What is the first ionization energy of Bk? It is 6.20 eV. The first ionization energy of tellurium is 9.01 eV. Chlorine has a first ionization energy of 12.97 eV. Tables give the first ionization energy of Cf as 6.28 eV. The first ionization energy of actinium is 5.38 eV. Tables give the first ionization energy of radon as 10.75 eV.